DFT results

When AgBaP in P-6m2 is calculated with PET-OMAD-S (machine-learned potential), the lowest q = 0 optical phonon frequency ν_opt (minus sign if imaginary) is 95.51 cm^-1, the average linear thermal expansion coefficient at 300 K is 14.70 ppm/°C, the linear thermal expansion coefficient perpendicular to the c axis at 300 K is 10.01 ppm/°C, the CTE ∥ c at 300 K is 24.07 ppm/°C, the mode-averaged Grüneisen parameter at T = 300 K is 1.438 and the heat capacity at constant pressure (300 K) is 73.35 J/(mol K). We ran r2SCAN+U on Fe4Cu3GdO12 in Im-3 and found that its Cv (T = 50 K) is 42 J/(mol K), its Cv (T = 100 K) is 138 J/(mol K), its Cv (T = 200 K) is 296 J/(mol K), its Cv (T = 298 K) is 380 J/(mol K), its Cv (T = 600 K) is 464 J/(mol K) and its Cv (T = 1000 K) is 486 J/(mol K). We ran r2SCAN on La2N2Se in C2/c and found that its Cv (T = 50 K) is 32.5 J/(mol K), its Cv (T = 100 K) is 66.5 J/(mol K), its Cv (T = 200 K) is 95.0 J/(mol K), its Cv (T = 298 K) is 106.5 J/(mol K), its Cv (T = 600 K) is 118.5 J/(mol K) and its Cv (T = 1000 K) is 122.0 J/(mol K). We ran r2SCAN on In2Au8Y in C2/m and found that its formation energy relative to the convex hull is 57 meV per atom, its E_coh is 3.63 eV per atom, its D(EF) is 0.29 per eV per atom, its γ_band is 7.5 mJ/(mol K²), its ρ is 14.99 g/cm^3 and its formation energy with SOC is -0.330 eV per atom. When Co3CaSi2 in P6/mmm is calculated with r2SCAN, the formation energy relative to the convex hull is 86 meV per atom, the E_coh is 4.64 eV per atom, the D(EF) is 0.46 per eV per atom, the γ_band is 6.54 mJ/(mol K²) and the ρ is 5.57 g/cm^3. When Rh3Ir in Pm-3m is calculated with PBEsol+DMFT, the linear specific heat coefficient γ is 13.400 mJ/(mol K²). When Lu2O3 (lutetium oxide) in R-3c is calculated with r2SCAN, the Cv (T = 50 K) is 20.5 J/(mol K), the Cv (T = 100 K) is 47.0 J/(mol K), the Cv (T = 200 K) is 83.5 J/(mol K), the Cv (T = 298 K) is 101.5 J/(mol K), the Cv (T = 600 K) is 118.0 J/(mol K) and the Cv (T = 1000 K) is 122.0 J/(mol K). In experiments on Lu2O3 (Ia-3), the heat capacity is 101.8 J/(mol K) (298.15 K, evaluated compilation). We ran r2SCAN on RhCuBi2O6 in P2_1/c and found that its formation energy relative to the convex hull is 85 meV per atom, its E_coh is 4.11 eV per atom, its D(EF) is 0.31 per eV per atom, its γ_band is 7.2 mJ/(mol K²), its ρ is 9.07 g/cm^3 and its formation energy with SOC is -0.927 eV per atom. When Zr3Mg2N5 in I4/mmm is calculated with r2SCAN, harmonic, the upper-to-lower edge frequency ratio of the lowest phonon band gap (r2SCAN, 1 if no gap) is 1, the r2SCAN-calculated energy of zero-point motion is 67.1 meV per atom and the entropy of lattice vibrations at 298 K at the r2SCAN level is 169 J/(mol K). We ran r2SCAN on VNb3S6 in P6_322 and found that its phonon contribution to the entropy (T = 50 K) is 8 J/(mol K), its phonon contribution to the entropy (T = 100 K) is 44 J/(mol K), its phonon contribution to the entropy (T = 200 K) is 138 J/(mol K), its phonon contribution to the entropy (T = 298 K) is 217 J/(mol K), its phonon contribution to the entropy (T = 600 K) is 377 J/(mol K) and its phonon contribution to the entropy (T = 1000 K) is 501 J/(mol K). When Ti2VAg in P42/mmc is calculated with PBEsol+DMFT, the linear specific heat coefficient γ is 12.000 mJ/(mol K²). We ran r2SCAN on Cd2Sr in Imma and found that its formation energy relative to the convex hull is 0.0 meV per atom, its E_coh is 1.69 eV per atom, its D(EF) is 0.59 per eV per atom, its γ_band is 4.20 mJ/(mol K²) and its ρ is 5.96 g/cm^3. When AlHf4Si4 in C2/m is calculated with r2SCAN, the formation energy relative to the convex hull is 5 meV per atom, the E_coh is 6.06 eV per atom, the D(EF) is 0.40 per eV per atom, the γ_band is 8.46 mJ/(mol K²), the ρ is 9.40 g/cm^3 and the formation energy with SOC is -0.760 eV per atom. We ran r2SCAN+rVV10, quasi-harmonic to first order, at constant pressure, with the electrons' part, if any on hexagonal potassium bismuthide (K3Bi) in P6_3/mmc and found that its CP (r²SCAN, T = 300 K) is 100.8 J/(mol K). When ScMgNO in P4/mmm is calculated with r2SCAN, the lowest q = 0 optical phonon frequency ν_opt (minus sign if imaginary) is 254.4 cm^-1, the average linear thermal expansion coefficient at 300 K is 9.001 ppm/°C, the linear thermal expansion coefficient perpendicular to the c axis at 300 K is 10.03 ppm/°C, the CTE ∥ c at 300 K is 6.944 ppm/°C, the mode-averaged Grüneisen parameter at T = 300 K is 1.726 and the heat capacity at constant pressure (300 K) is 76.64 J/(mol K). We ran r2SCAN on ZnAu2Sc3 in P4/mmm and found that its formation energy relative to the convex hull is 9 meV per atom, its E_coh is 4.11 eV per atom, its D(EF) is 0.62 per eV per atom, its γ_band is 8.76 mJ/(mol K²), its ρ is 8.62 g/cm^3 and its formation energy with SOC is -0.734 eV per atom.